Computed values

When a neutral vacancy on the Sb sublattice in Hf₅GaSb₃ (space group P6₃/mcm, No. 193) (Sb-rich limit) is calculated with r²SCAN, the ΔE_f without atomic relaxation is 3.48 eV.
We ran r2SCAN+SOC on BaSrYNbO₆ (space group P222, No. 16) and found that its spin splitting ΔE_VB is 0.00 meV and its spin splitting of the conduction band is 0.00 meV.
We ran r²SCAN on Sr2AuGeSi2 (space group Fmmm) and found that its plasma frequency is 1.81 eV, its rms band velocity at the Fermi level is 5.22 ×10⁵ m/s, its ρ_0λ product is 79.1 ×10⁻¹⁶ Ω m², its minimum plasma frequency is 1.37 eV, its largest intraband plasma frequency is 2.25 eV and its resistivity × MFP along the best axis is 53.4 ×10⁻¹⁶ Ω m².
We ran r²SCAN on ordered Mg₂In₀.₅Ga₀.₅ (space group C2/m, No. 12) and found that its stiffness coefficient c11 is 69.7 GPa, its stiffness coefficient c12 is 30.4 GPa, its stiffness coefficient c13 is 37.7 GPa, its stiffness coefficient c22 is 76.1 GPa, its stiffness coefficient c23 is 30.1 GPa and its stiffness coefficient c33 is 80.9 GPa.
We ran HSE06+SOC on free carriers (electrons) in Na₃MoO₃N (space group Pmn2₁, No. 31) and found that its absolute Seebeck coefficient S(T = 900 K) at doping level N = 1e+18 cm⁻³ is -756 μV K⁻¹, its absolute Seebeck coefficient S(T = 900 K) at doping level N = 1e+19 cm⁻³ is -558 μV K⁻¹, its absolute Seebeck coefficient S(T = 900 K) at doping level N = 1e+20 cm⁻³ is -362 μV K⁻¹ and its absolute Seebeck coefficient S(T = 900 K) at doping level N = 1e+21 cm⁻³ is -184 μV K⁻¹.
When KNaGeO3 (space group Pna21) is calculated with r²SCAN, the K_0 is 50 GPa.
We ran r2SCAN+U on CaBiMn₂O₆ (space group Pmn2₁, No. 31) and found that its first-neighbor distance r(Mn–O) is 1.95 Å, its first-neighbor distance r(Bi–O) is 2.34 Å and its first-neighbor distance r(Ca–O) is 2.35 Å.
When a neutral vacancy on the Pt sublattice (4-fold site) in LaPt₄Zn₂Al (space group R3̄m, No. 166) (32-atom host supercell) is calculated with HSE06, the electronic density of states near the Fermi level (within about 0.4 eV) is 0.355 states/eV per atom.
When Ni₁₅Zn₄Al (space group P4/mmm, No. 123) is calculated with r²SCAN, the Ni-3d N(E_F) per eV per Ni atom is 0.65, the Zn-3d N(E_F) per eV per Zn atom is 0.023 and the Al-3p N(E_F) per eV per Al atom is 0.14.
When La₄Ir₃Ga (space group Pmm2, No. 25) is calculated with r²SCAN, the plasma frequency is 3.11 eV, the rms band velocity at the Fermi level is 4.27 ×10⁵ m/s, the ρ_0λ product is 23.2 ×10⁻¹⁶ Ω m², the minimum plasma frequency is 2.14 eV, the largest intraband plasma frequency is 3.50 eV and the resistivity × MFP along the best axis is 18.9 ×10⁻¹⁶ Ω m².
When Y2PtSi3 (space group Imm2) is calculated with r²SCAN, the yttrium 4d occupation number per atom is 2.1, the Y 4d-band center vs. E_F (occupied states) is -2.61 eV, the platinum 5d occupation number per atom is 9.0, the Pt 5d-band center vs. E_F (occupied states) is -4.02 eV, the silicon 3p occupation number per atom is 3.0 and the Si 3p-band center vs. E_F (occupied states) is -3.66 eV.
When Sr6BiSb2As (space group P21/c) is calculated with r2SCAN+rVV10, the electron density-of-states effective mass is 0.18 m_0, the conduction-band effective DOS at 300 K is 2e+18 cm⁻³, the energy separation to the next conduction band is 0.28 eV, the hole effective mass is 2.0 m_0, the hole DOS effective mass is 2.4 m_0 and the N_V (300 K) is 9.5e+19 cm⁻³.
When ordered Zn₀.₅Cd₀.₂₅Hg₀.₂₅S₀.₇₅Se₀.₂₅ (space group Pm, No. 6) ((001) in-plane biaxial strain of +2.4%) is calculated with PET-OMAD-S (machine-learned potential), the lowest optical-branch frequency at the BZ center (negative for an imaginary mode) is 30.35 cm⁻¹.
We ran PBEsol on LiNbIrTl (space group F-43m) and found that its electron effective mass is 0.36 m_0.
We ran r²SCAN on Sr₂Ag₃Ga₂ (space group Cmcm, No. 63) and found that its modulus of rigidity (G) is 18.5 GPa, its modulus of elasticity in tension is 49.3 GPa, its Poisson ratio (ν) is 0.33, its ρ is 6.27 g cm⁻³, its incompressibility K is 48.6 GPa and its universal anisotropy is 1.2.
When LaCuSnSe₃ (space group P2₁/m, No. 11) is calculated with r2SCAN+rVV10, the m_h* at 15° from [101̄] is 0.74 m_0, the hole effective mass along b is 0.89 m_0 and the m_h* at 14° from [101] is 0.99 m_0.
We ran Meep, on r2SCAN on PdIn (space group Pm-3m) and found that its dense-line contrast of the mask is 95.0 % and its mask's best-focus shift between two pitches is 7.2 nm.
We ran r²SCAN on Ba2AuGa3Sn4 (space group P-4m2) and found that its modulus of rigidity (G) is 18.9 GPa, its modulus of elasticity in tension is 50.4 GPa, its Poisson ratio (ν) is 0.33, its ρ is 7.11 g cm⁻³, its incompressibility K is 50.2 GPa and its universal anisotropy is 1.8.
When ordered Zr₀.₅Hf₀.₅V₂ (space group F4̄3m, No. 216) is calculated with HSE06, the lowest optical-branch frequency at the BZ center (negative for an imaginary mode) is -138.1 cm⁻¹.
We ran PBEsol on ordered CuAl₀.₅Ga₀.₅O₂ (space group P2/c, No. 13) (periodic 2/2 multilayer) and found that its ε_s is 10.1.
We ran r2SCAN+rVV10 on the TiO₂(100) (rutile type)–Pt(001) interface (remark: this method failed a lab check: a work of adhesion's change between two substrates) and found that its separation work is 0.870 J/m², its work of adhesion W_ad (at most 2γ_metal) is 0.868 J/m² and its contact angle is 131 deg.
When Ba₂Cu₂ThS₅ (space group C2/m, No. 12) is calculated with HSE06, the computed E_g (direct) is 1.83 eV, the computed E_g (with SOC) is 1.72 eV and the computed direct gap E_g,dir with spin-orbit coupling included is 1.83 eV. As measured, it has a band gap of 1.86 eV (single crystal, single-crystal optical measurement).
We ran r²SCAN on Hf5PdSn3 (space group P63/mcm) and found that its DOS(E_F) (with SOC) is 0.65 per eV per atom.
When TlIn₅Br₆ (space group C2/m, No. 12) is calculated with HSE06, the computed E_g (direct) is 1.72 eV, the computed E_g (with SOC) is 1.66 eV and the computed direct gap E_g,dir with spin-orbit coupling included is 1.66 eV.
We ran r2SCANh on Ag₁₆Al₈B₇PSe₃₂ (space group P4̄, No. 81) and found that its formation enthalpy is -0.44 eV/atom.
We ran r2SCAN+rVV10 with dielectric-dependent hybrid r2SCAN band edges on chalcopyrite MgGeP₂(110)/cubic AlP(110) (remark: not checked against measurements) and found that its VBO (MgGeP₂ relative to AlP) is 0.27 eV and its CBO (MgGeP₂ relative to AlP) is -0.01 eV.
We ran r²SCAN on YPtAl3 (space group P21/m) and found that its ε″ (interband, 3 eV) is 13 and its ε″ (interband, 5 eV) is 7.7.
When Sr₂NiCuGe₄ (space group Amm2, No. 38) is calculated with r²SCAN, the stiffness coefficient c44 is 43.0 GPa, the stiffness coefficient c55 is 58.5 GPa and the stiffness coefficient c66 is 41.1 GPa.
We ran r2SCAN+U shifted to the HSE06 gap on Yb₂Co₃O₈ (space group C2, No. 5) and found that its computed offset of the absorption onset above the band gap is 0.04 eV, its optical absorption edge at 10 μm⁻¹ (direct transitions only) is 2.67 eV, its α_dir(589 nm) is 0.00 per μm and its photovoltaic efficiency limit of a 0.5 μm film from direct optical transitions is 11.8 %.
When HfW2O8 (space group P-3m1) (-1.6% biaxial strain in the (0001) plane) is calculated with HSE06+D3, the computed lowest direct bandgap is 5.297 eV, the energy relative to the unstrained structure is 3.670 meV/atom and the average in-plane stress (tensile positive) is -2.178 GPa.
We ran r²SCAN on Sr₆InGe₂ (space group Immm, No. 71) and found that its volume per atom is 36.8 A^3/atom.
We ran r²SCAN on NbPdPtAl (space group P4mm) and found that its formation enthalpy is -0.75 eV/atom.